Computed values

| Formula | Symmetry | Method | ΔEf [eV per atom] | experiment |
|---|---|---|---|---|
| BiTeI | P3m1 | vdW-DF2 | -0.37 | formation enthalpy -0.2853 eV/atom (298 K, EMF data of Aliev and Babanly 2008) |